crystal & symmetry & case & functional & remark & result & measured \\
\hline
PbMgYTaO6 & F-43m, No. 216 & - & MS2 & - & calculated direct band gap 3.542 eV & - \\
magnesium monoxide (MgO) & P4_2/mnm, No. 136 & -0.5% strain applied along the [110] axis & GGA-PBEsol & - & calculated direct band gap 3.386 eV & unstrained MgO (Fm-3m): band gap 7.8 eV (direct) \\
hexagonal GeSb4Te7 & P-3m1 & - & LDA (VWN) & - & calculated direct band gap 0.220 eV & - \\
caesium magnesium bromide (CsMgBr3) & P6_3/mmc, No. 194 & - & vdW-DF3-opt1 & - & calculated direct band gap 4.145 eV & - \\
WSSe & Pm & +0.75% uniaxial strain along [001] & r2SCAN+D3(BJ) & - & calculated direct band gap 1.371 eV & WSSe (alloy, P63/mmc): optical gap 1.77 eV (1 layer, micro-photoluminescence peak) \\
Sc5C3N & P6_3mc, No. 186 & - & r2SCANh & - & calculated direct band gap 0.697 eV & - \\
thortveitite (Sc2Si2O7) & C2/m & -0.5% uniaxial strain along [001] & HSE & - & calculated direct band gap 6.586 eV & - \\
MgPb2S3 & Immm & - & r2SCANh & - & calculated direct band gap 2.070 eV & - \\
zinc-blende magnesium selenide & - & +1.2% (001) biaxial strain & HSE12 & - & calculated direct band gap 3.864 eV & unstrained MgSe (zincblende, F-43m): band gap 4.0 eV \\
Ba3Sr2CaO6 & C2 & - & HSE & - & calculated direct band gap 3.973 eV & - \\
SrNiF6 & R-3m, No. 166 & pressure: 12 GPa & M11 & - & calculated direct band gap 9.638 eV & - \\
tetradymite-type Sb2SeTe2 & - & - & HISS+SOC & doubtful: the gap is so narrow that the bands may be crossed or inverted & calculated direct band gap 0.028 eV & band gap 0.34 eV (296 K, optical transmission) \\
Ga2InPAs2 & P3m1, No. 156 & +3% (0001) biaxial strain & N12-SX & - & calculated direct band gap 0.880 eV & - \\
Rb2NaP & P6_3/mmc, No. 194 & +0.75% (0001) biaxial strain & HSE & - & calculated direct band gap 0.817 eV; strain-induced change in total energy 0.394 meV per atom; mean biaxial stress (tension positive) 0.245 GPa & - \\
La4S2TeSeH4 & C2/m, No. 12 & under biaxial strain of +1.5% in the (010) plane, other dimensions fixed & HSE & - & calculated direct band gap 2.834 eV & - \\
Ca2PbBr6 & C2/m, No. 12 & +2.4% (001) biaxial strain & GW (G0W0@PBE) & - & calculated direct band gap 4.986 eV & - \\
NaMg2AlSe4 & I-42m, No. 121 & - & HSE & - & calculated direct band gap 3.575 eV & - \\
PdO2F2 & P-1 & - & mTASK & - & calculated direct band gap 1.558 eV & - \\
BeHgZn2Se4 & R3m, No. 160 & +2% strain applied along the [0001] axis & TPSS & - & calculated direct band gap 0.414 eV & - \\
ZrSi3C4 & Amm2, No. 38 & - & r²SCAN & - & calculated direct band gap 1.970 eV & - \\
Hf2ZrSiO8 & I-42m, No. 121 & cell parameters taken from Hf2ZrGeO8 & r2SCAN+rVV10+SOC & - & calculated direct band gap 4.600 eV & - \\
BaS3 & Cmcm & on the lattice of BaSe3 & r²SCAN & - & calculated direct band gap 1.425 eV & BaS3 (P-421m): optical gap 2.6 eV (give or take 0.1, at room temperature, from a Tauc plot of transmittance, on a polycrystalline film) \\
TiSi3C4 & Pmm2 & - & HSE & - & calculated direct band gap 2.316 eV & - \\
cubic cesium cadmium trichloride & Pm-3m, No. 221 & +1.5% (001) biaxial strain & HSE06@PBE & - & calculated direct band gap 3.519 eV & unstrained CsCdCl3 (P63/mmc): optical gap 4.75 eV (optical absorption) \\
CuCd2GaTe4 & Pmn21 & - & evGW@r2SCAN & - & calculated direct band gap 1.322 eV; median ħω of optical transitions 4.795 eV & - \\
Pb3HgSe2Te2 & P3m1, No. 156 & - & HSE12 & - & calculated direct band gap 1.458 eV & - \\
Cs5AgCl4 & I4/mmm & -0.8% uniaxial strain along [001] & r²SCAN & - & calculated direct band gap 1.674 eV & - \\
Ga3Al3Sb2PAs3 & Cm, No. 8 & (010)-oriented surface, thickness t = 18.4 Å & HSE & - & calculated direct band gap 1.670 eV & - \\
elemental sulfur (S) & C2/m, No. 12 & - & GW (G0W0@HSE06) & - & calculated direct band gap 2.446 eV & - \\
Cd4HgSeTe4 & I-4, No. 82 & +1.2% strain applied along the [110] axis & HSE & - & calculated direct band gap 1.114 eV; strain-induced change in total energy 0.531 meV per atom; uniaxial stress (+ tensile, − compressive) 0.421 GPa & - \\
In2Al3As3Sb2 & Imm2, No. 44 & - & OFR2 & - & calculated direct band gap 0.525 eV & - \\
MnO3Cl & Cmc2_1, No. 36 & pressure: 6 GPa & HISS & - & calculated direct band gap 3.228 eV & - \\